{"compound": "Ta3Cr", "space_group": "P4/mmm", "system": "+2% biaxial strain in the (100) plane", "method": "PET-OMat-S (machine-learned potential)", "remark": "without LO-TO splitting", "top zone-centre optical mode [cm⁻¹]": 245}
{"compound": "GdBO₃", "space_group": "C2/c", "measured": "saturation moment per atom = 1.32 μB (powder, 2 K, magnetisation saturated in 9 T)", "method": "DFT-r2SCAN", "remark": "the magnetic order is undecided", "maximum local magnetic moment [μ_B]": 6.87, "saturation magnetic polarisation J_s [T]": 0.48, "magnetic energy difference ΔE = E_other − E_FM (lowest-energy other order) [meV per magnetic atom]": -2}